V2O3 (C2/c): theory against experiment

### Néel temperature
| source | value | notes |
|---|---|---|
| r2SCAN | 277 K | calculated |
| r²SCAN linear response, Monte Carlo | 278 K | calculated |
| lab | 170 K | monoclinic |

### Volume
| source | value | notes |
|---|---|---|
| r²SCAN+U | 10.14 Å³/atom | calculated |
| r²SCAN+U+rVV10 | 10.07 Å³/atom | calculated |
| HSE06 | 10.05 Å³/atom | calculated |
| r2SCAN | 9.91 Å³/atom | calculated |
| r²SCANh | 10.02 Å³/atom | calculated |
| lab | 10.01 Å³/atom | diffraction |

### Band gap
| source | value | notes |
|---|---|---|
| HSE06 | 2.05 eV | calculated |
| r2SCAN | 0.00 eV | calculated |
| r²SCANh | 1.40 eV | calculated |
| r²SCAN+U+rVV10 | 0.73 eV | calculated |
| GW (G₀W₀@HSE06) | 2.24 eV | calculated |
| G₀W₀@HSE06 | 2.25 eV | calculated |
| r²SCAN+U | 0.77 eV | calculated |
| lab | 0.6 eV | at an unstated temperature |